crystal; space group; system; theory; remark; result; lab value
HfSn3Se8; P-3m1; nanosheet, number of layers: 3; SevenNet-l3i5+D3(BJ) (machine-learned potential); -; cleavage energy 0.4 J/m^2; -
MgInBr3; Cmcm; -; r2SCAN+rVV10; -; "mass per unit volume 4.48 g/cc; energy above the convex hull of competing phases 15 meV/atom; cohesive energy 3.09 eV atom⁻¹"; -
TiRuAl2; F-43m; -; DFT-PBE; -; orientationally averaged effective hole mass (harmonic average) 0.612 m₀; -
RbGeCl3; P21/m; -; DFT-PBEsol; -; volume 30 A^3/atom; volume = 30.86 Å³/atom (diffraction)
Li3La; Pm-3m; -; DFT-PBE; doubtful: the cell and its end members may not have kept one structure; ΔH_mix from the Fm-3m end members La and Li 275.3 meV/atom; -
VNbCN; P3m1; -; DFT (r2SCAN); -; "product of resistivity and electron mean free path in the ab plane 9.865 10⁻¹⁶ Ω m²; ρ0λ along c 10.38 10⁻¹⁶ Ω m²"; -
zinc-blende ZnS; F-43m; -2% biaxial strain in the (001) plane; DFT-PBEsol; doubtful; average in-plane stress (σxx + σyy)/2 (tensile > 0) -2.177 GPa; -
elpasolite Cs2NaLaCl6; Fm-3m; -; time-dependent LDA; -; TDDFT principal electron energy-loss peak position 22.4 eV; -